compound; space group; system; functional; result; experimental value
PuTi2O6; C2/m; -; r²SCAN+U; "electrons per atom (filled shells, Pu 6d) 1.3; band centre from the valence band top (filled shells, Pu 6d) -3.93 eV; electrons per atom (filled shells, Pu 5f) 4.7; band centre from the valence band top (filled shells, Pu 5f) -1.53 eV; electrons per atom (filled shells, Ti 3d) 1.9; band centre from the valence band top (filled shells, Ti 3d) -3.95 eV"; -
BaAlAs2O8; P-3m1; on the lattice of BaAlP2O8; r²SCAN; lowest optical phonon at the zone centre (negative if imaginary) -175.3 cm⁻¹; -
β-dimagnesium diphosphate; -; -; PBEsol; volume 10.7 Å³/atom; volume 10.69 Å³/atom (diffraction)
Ti2Nb2VB6; Cmmm, #65; -; r²SCAN; "mean Bader basin volume (Ti) 9.2 Å³; mean Bader basin volume (Nb) 13.6 Å³; mean Bader basin volume (V) 8.8 Å³; mean Bader basin volume (B) 9.4 Å³"; -